DFT results

Hf0.486Zr0.514S2 (P-3m1), random alloy; HSE06 hybrid DFT; calculated bandgap: 1.73 eV
tetragonal silica (I4_1/amd, tetragonal); HSE06 hybrid DFT; calculated bandgap: 8.47 eV [experimental value: SiO2 (phase not stated): band gap 9.0 eV (indirect)]
hexagonal RbSc(SeO3)2 (P6_3mc, hexagonal); r2SCAN meta-GGA; calculated bandgap: 4.72 eV [experimental value: optical gap 4.9 eV (298 K, UV-vis diffuse reflectance)]
hexagonal SrIn2 (P6_3/mmc, hexagonal); r2SCAN meta-GGA; calculated bandgap: 0.00 eV
tetragonal MnIr4CuGa2 (P4/mmm, tetragonal); DFT (PBEsol) (remark: not the ground state); calculated bandgap: 0.00 eV
rhombohedral potassium hydrosulfide (11-20) (R3m, rhombohedral), 12.3 Å slab; r2SCAN meta-GGA; calculated bandgap: 3.71 eV
Ba5Pt2O9(O2) (C2/c); HSE06 hybrid DFT; calculated bandgap: 1.07 eV
AgSn (I4/m), (100) surface, 5.3 Å film; HSE06 hybrid DFT; calculated bandgap: 0.00 eV
Ta2Mo2O11 (R-3m); DD-r2SCANH with spin-orbit coupling; calculated bandgap: 4.91 eV
TbYNBr3 (C2/m); HSE06 hybrid DFT (remark: 4f levels left out); calculated bandgap: 2.78 eV
rhombohedral WBS3 (R3m, rhombohedral); HSE06+D3; calculated bandgap: 1.62 eV
GeO2 (C2/m); evGW0@PBEsol; calculated bandgap: 4.66 eV [experimental value: GeO2 (rutile, P42/mnm): band gap 4.68 eV]